Simulation summary

cubic MgCd7Te8 (F-43m), V(Mg) by r2SCAN+rVV10 with HSE06 band edges (remark: further charges may be stable) → ZPL (e⁻ capture at q = -1) 1.06 eV, relaxation energy for electron capture in charge state -1 0.31 eV, average phonon energy for electron capture in charge state -1 11 meV, lower bound on the HR factor for electron capture at charge -1 27.9, classical energy barrier to non-radiative electron capture by the defect in charge state -1 0.45 eV, PL band maximum ħω_max for radiative capture of a CBM electron in charge state -1 0.75 eV
tetragonal CuGa5S8 (P-42m), calculated at 300 K by r2SCAN → median mean free path Λ of thermal energy carriers 140 nm, median heat-carrier speed 2.6 km/s, thermal-conductivity-weighted median phonon lifetime 57 ps
melt-quenched amorphous Si0.64N0.31H0.05 (mass density 2.608 g cm⁻³) by r2SCAN+rVV10 (remark: a learned potential made the glass) → system pressure 0.7 GPa
cubic ceric oxide, Na(Ce), sublattice concentration 1/16 by PBEsol → total spin moment per cell 2.994 μB, largest on-site spin moment 0.229 μB
monoclinic Ba2Ga2Ge (C2/m) by r2SCAN → mean ε2 over 800–2500 nm (interband only, no Drude term) 19
P42/mnm TaO2(100) on Pnma ScAlO3(100) by r2SCAN+rVV10 with HSE06 band edges (remark: this method failed a lab check: a barrier's change between two metals on one substrate) → barrier height ΦBn 2.20 eV, barrier height ΦBp 4.34 eV
triclinic Ta2Nb6Mo (P-1) by r2SCAN → Fermi-level density of states g(EF) in the presence of SOC 1.21 per eV per atom
Rb2InTiCl6 (P21/c) by r2SCAN+U+rVV10 → magnetization M 0.10 μB per atom
cubic Mn2RhZn (F-43m) by r2SCAN (remark: metallic, and in good metals electrons carry most of the heat) → B/G 2.90, longitudinal wave velocity 4.82 km/s, transverse elastic wave velocity vt 2.34 km/s, average elastic wave velocity vm 2.63 km/s, Debye temp. 326 K, lower limit of lattice thermal conductivity 0.92 W/m-K
TaMo2Te5I (Pmmn) by r2SCAN+rVV10 → ρ 7.99 g/cm³, cohesive energy (E_coh) 4.14 eV atom⁻¹
β-stannous selenide (Cmcm), ε_[001] = +1%, uniaxial by mBJ → calculated band gap 0.47 eV; vs expt.: unstrained SnSe (B29, Pnma): band gap 0.88 eV
monoclinic Ba(ClO3)2·H2O (C2/c), V(O), Wyckoff position 4e at (0, 0.8, 0.25), chemical potentials fixed by the host's decomposition products by r2SCAN with HSE06 band edges (remark: further charges may be stable) → defect formation energy with EF halfway between the VBM and CBM 3.19 eV
monoclinic MnGe2F6 (P21/c) by HSE06 → calculated Eg^dir 5.20 eV
orthorhombic HgZnSe2 (Pna21), Se(Hg) by HSE06 → (+1/+2) double donor level above the valence band 0.13 eV, (+1/+2) double donor level below the conduction band 0.94 eV, (0/+1) donor level above the valence band 0.21 eV, (0/+1) donor level below the conduction band 0.86 eV
hexagonal MgAg2In (P63/mmc) by r2SCAN → absorption cross section per unit volume of a small sphere in water from 400 to 700 nm 11 μm²/μm³, absorption cross section per unit volume of a small sphere in water from 700 to 1350 nm 6.7 μm²/μm³
tetragonal Sr3O(CO4) (I4/mcm), Ba(Sr), site 4a: 0 0 0.25 by DD-RSH-CAM → (-1/0) acceptor level above the valence band 7.73 eV, (-1/0) acceptor level below the conduction band 0.64 eV, (-2/-1) double acceptor level above the valence band 7.89 eV, (-2/-1) double acceptor level below the conduction band 0.48 eV
cubic Ba2CrSbO6 (Fm-3m) by GW (G₀W₀@r2SCAN) → calculated band gap 2.66 eV
K3NbSe4 (Pnma), Tm on K's site, site 8d at 0.06 0.55 0.29 by r2SCAN+rVV10 with HSE06 band edges (remark: further charges may be stable) → ZPL (e⁻ capture at q = +2) 1.56 eV, relaxation energy for electron capture in charge state +2 0.52 eV, average phonon energy for electron capture in charge state +2 11 meV, lower bound on the HR factor for electron capture at charge +2 47.4, classical energy barrier to non-radiative electron capture by the defect in charge state +2 0.52 eV, PL band maximum ħω_max for radiative capture of a CBM electron in charge state +2 1.04 eV
tetragonal Al4PAs2Sb (P-42m) by PET-OMAD-S (machine-learned potential) → volume 23.7 Å³ per atom
cubic MnIr2Zn (Fm-3m) by r2SCAN → N_3d(EF) of Mn in states/(eV·Mn atom) 0.55, N_5d(EF) of Ir in states/(eV·Ir atom) 0.66, N_3d(EF) of Zn in states/(eV·Zn atom) 0.022
F-43m AlSb(110) on I-42m Cu2HgGeS4(110) by r2SCAN+rVV10 with HSE06 band edges → valence band offset Ev(AlSb) − Ev(Cu2HgGeS4) 0.07 eV, conduction band offset Ec(AlSb) − Ec(Cu2HgGeS4) 0.54 eV
Nb2Sb2S7 (Imm2) by r2SCAN+rVV10 shifted to the HSE06 gap → calculated E_onset − Eg 0.22 eV, E_onset (direct absorption, α = 10/μm) 1.10 eV, ideal PCE at 0.5 μm absorber thickness (direct transitions only) 22.5 %
monoclinic CuInSeS (Cc), (010) facet, CuS termination above In, from the bulk band edges by HSE06 → surface ionisation energy 5.74 eV
cubic MgHg3Te4 (P-43m) by GW (G₀W₀@r2SCAN) → calculated band gap 0.80 eV
trigonal ThAu2P2 (P-3m1) by r2SCAN shifted to the HSE06 gap → n(E ⊥ c) at 589 nm 5.08, nc(589 nm) 5.47
NbCu2Pt (P4/mmm) by PET-MAD-S 1.6 (machine-learned potential) → compression modulus 173 GPa
trigonal Nb2WSi3C6 (P3m1) by r2SCAN → volume 12.1 Å³ per atom
orthorhombic Ca2Ag7 (Cmcm) by r2SCAN → absorption cross section per unit volume of a small sphere in water from 400 to 700 nm 44 μm²/μm³, absorption cross section per unit volume of a small sphere in water from 700 to 1350 nm 2.5 μm²/μm³
K3ReO5 (P3121) by r2SCAN → electric field gradient (EFG) Vzz at rhenium nuclei -44.2 ×10²¹ V/m², rhenium electric field gradient (EFG) asymmetry parameter 0.02, size of the Re NMR quadrupolar coupling CQ 2074 MHz, highest zero-field quadrupole resonance frequency of the Re nuclei 622 MHz
BiSb2Te4 (R-3m) by r2SCAN+rVV10 → unscreened free-electron (Drude) plasma energy 4.46 eV, lowest principal unscreened plasma frequency 3.28 eV, plasmonic FOM (−Re ε/Im ε) at 633 nm 0.58, solar absorptance at zero transmittance 29 %, daylight transmission at 10 nm thickness 10 %, mean ε2 over 800–2500 nm (interband only, no Drude term) 36
tetragonal LaAlO3 (lanthanum aluminium oxide) (I4/mcm) by r2SCAN → volume 10.9 Å³ per atom; vs expt.: LaAlO3 (Pm-3m): volume 11.08 Å³/atom (diffraction)
hexagonal La2PtPdP2 (P-6m2) by r2SCAN → out-of-plane (c-axis) ρλ product 93.15 10⁻¹⁶ Ω m²